Calculated properties

compound, symmetry, system, functional, remark, result, experimental value
wurtzite InAs, P63mc, -, r²SCAN+rVV10, -, elastic tensor component C11 100 GPa; elastic tensor component C12 45.1 GPa; elastic tensor component C13 32.6 GPa; elastic tensor component C33 118 GPa; elastic tensor component C44 23.0 GPa, -
tetragonal CuAg9, P4/m, "(101) facet, 10.1 Å thick film", r2SCAN, -, density of states N(E) averaged over approximately EF ± 0.2 eV 0.272 states/eV per atom, -
cubic InZnPtNi, F-43m, -, r2SCAN, -, minimum Ni–In interatomic distance 2.68 Å; minimum Ni–Zn interatomic distance 2.68 Å; minimum Pt–Zn interatomic distance 2.68 Å, -
triclinic C16H22Br6F2N2Sn, P-1, -, HSE06+D3(BJ), doubtful: the cell isn't fully relaxed, calculated electronic band gap 3.28 eV, optical gap = 2.58 eV
Zr3TaCo8, R3m, -, r2SCAN, -, bulk elastic modulus 181 GPa, -
triclinic Fe3Mn2Li5O10, P-1, -, r²SCAN+U, -, E(VB) − E(VB−1) in the spin channel of the valence-band maximum 0.16 eV, -
Sr2NiAuIn4, Amm2, -, r2SCAN, -, total DOS at the Fermi energy calculated with SOC 0.43 per eV per atom, -
hexagonal ZnEuSi, P63/mmc, "(0001) facet, top layer a half layer of Eu, then ZnSi", r2SCAN, -, work function φ 1.98 eV, -
La2NiIr, Amm2, -, r2SCAN, -, elastic tensor component C11 101 GPa; elastic tensor component C12 71.7 GPa; elastic tensor component C13 71.1 GPa; elastic tensor component C22 110 GPa; elastic tensor component C23 52.0 GPa; elastic tensor component C33 86.7 GPa, -
orthorhombic PtSiSb, Pbca, -, HSE06+D3, -, average volume per atom 18.4 Å³/atom, volume = 18.99 Å³/atom (diffraction)
SmPdAs, P63mc, -, r2SCAN, -, average Sm Bader charge 1.69 e; average Pd Bader charge -0.72 e; average As Bader charge -0.97 e, -
monoclinic NaIBr, Cm, -, PBEsol, -, average volume per atom 33.6 Å³/atom, -
hexagonal TiCsBO4, P63mc, -, r2SCAN, -, total magnetic moment per atom 0.00 μB/atom, -
Fm-3m GeTe(110) on Pna21 BiInO3(010), -, -, r²SCAN+rVV10 with HSE06 band edges, -, valence band lineup (GeTe measured from BiInO3) 2.88 eV; conduction band lineup (GeTe measured from BiInO3) -0.673 eV, -
rhombohedral europium oxide fluoride, -, -, r2SCAN, -, "single-axis rms displacement u_rms (Eu, 0 K) 0.030 Å; single-axis rms displacement u_rms (O, 0 K) 0.055 Å; single-axis rms displacement u_rms (F, 0 K) 0.060 Å", -
trigonal Sn2AuAgCe2, P3m1, -, r2SCAN, -, average volume per atom 25.6 Å³/atom, -
tetragonal Co2ScB2, I4/mmm, -, r2SCAN, -, total magnetic moment per atom 0.00 μB/atom, -
BeMgGeTe4, I-4, -, HSE06, -, density ρ 4.822 g cm⁻³; average nearest-neighbor distance 2.529 Å; lattice parameter a 6.106 Å; unit cell dimension c 11.38 Å; mean Mg-site bond distance (CN = 4) 2.811 Å, -
monoclinic C14H16FeN2O6, P21/c, -, r²SCAN+rVV10, -, Fe atomic magnetic moment μ(Fe) 3.54 μB, -
orthorhombic CuNi2Ti, Pmmn, -, r2SCAN, −2.07 eV on another face, r²SCAN adsorption energy of Cl -1.655 eV, -
Hf3AsN, Cmcm, -, "the bands' velocities (r²SCAN, with PBEsol's spin-orbit correction)", -, intraband plasma energy at the r2SCAN level 3.00 eV, -
tetragonal AgCuSr2N, P4/mmm, -, r2SCAN, -, C_abs/V of a small sphere in water (400–700 nm) 21 μm²/μm³; C_abs/V of a small sphere in water (700–1350 nm) 12 μm²/μm³, -
D03 trimanganese silicide, -, -, r2SCAN, -, bulk elastic modulus 194 GPa, -
monoclinic Ag3PdBa6, P21/c, -, r2SCAN, -, Pd-site Vzz -1.90 ×10²¹ V/m²; η of the EFG at Pd 0.63; size of the Pd NMR quadrupolar coupling CQ 30.4 MHz; maximum palladium nuclear quadrupole resonance (NQR) frequency 8.55 MHz, -
CuAlSeS, I212121, -, "AMSET without the carriers' screening of phonons (r²SCAN's bands fitted to HSE06's, with spin-orbit coupling)", -, AMSET-calculated hole mobility μh at 600 K 10 cm²/(V s); AMSET power factor S²σ at optimal hole doping at 600 K 18.1 μW/(cm K²); Seebeck coefficient calculated with AMSET at 600 K and a hole concentration of 10¹⁹ cm⁻³ 499 μV K⁻¹; maximum p-type thermoelectric figure of merit at 600 K (assumed κL) 0.62; AMSET-calculated p-type mobility at 600 K along the axis with the second-highest mobility 10 cm²/(V s); Fröhlich scattering rate for holes in the pristine material at 600 K 126.0 per ps, -
HfSe2.667S0.333, P21/m, randomly substituted solid solution, r²SCAN+rVV10, -, average volume per atom 23.3 Å³/atom, -
trigonal PdBaTeO6, P312, palladium-on-barium antisite (Pd_Ba), r²SCAN with HSE06 band edges, further charges may be stable, no-phonon line energy for hole trapping by the defect in charge state -1 2.38 eV; Franck–Condon shift for hole capture at charge -1 0.97 eV; peak emission energy Eem for hole capture at charge -1 (if radiative) 1.41 eV; emission bandwidth at 300 K for hole capture by a center of charge -1 0.54 eV, -
In5Ga, Cmmm, -, r2SCAN, -, In 5s partial density of states at the Fermi level per eV per In atom 0.13; In 5p partial density of states at the Fermi level per eV per In atom 0.28; Ga 4s partial density of states at the Fermi level per eV per Ga atom 0.098; Ga 4p partial density of states at the Fermi level per eV per Ga atom 0.32, -
CaMg4Ga, Pmma, -, r2SCAN, -, Ca 3d partial density of states at the Fermi level per eV per Ca atom 0.55; Ga 4s partial density of states at the Fermi level per eV per Ga atom 0.043; Ga 4p partial density of states at the Fermi level per eV per Ga atom 0.36, -
monoclinic UP2O8I, C2/m, -, r2SCAN, -, DOS effective mass md* of the conduction band 6.3 mₑ; conduction band effective density of states Nc at 300 K 4e+20 per cm³; energy separation to the next conduction band of the same spin 0.05 eV; effective mass (holes) 5.8 mₑ; hole DOS effective mass 6.6 mₑ; valence-band effective DOS at 300 K 4.2e+20 per cm³, -
tetragonal CuNi3Ca2P4, P-4m2, -, r2SCAN, -, average Ca Bader charge 1.40 e; average Ni Bader charge -0.05 e; average Cu Bader charge 0.17 e; average P Bader charge -0.71 e, -
orthorhombic titanium orthosilicate (TiSiO4), Pnc2, -, PET-MAD-S 1.6+D3(BJ) (machine-learned potential), -, lowest optical-branch frequency at the BZ center (negative for an imaginary mode) 181.6 cm-1; directionally averaged lattice thermal conductivity κL at 300 K 10.86 W/(m K); Tr(κL)/3 at 300 K with zero isotopic mass variance 10.92 W/(m K), -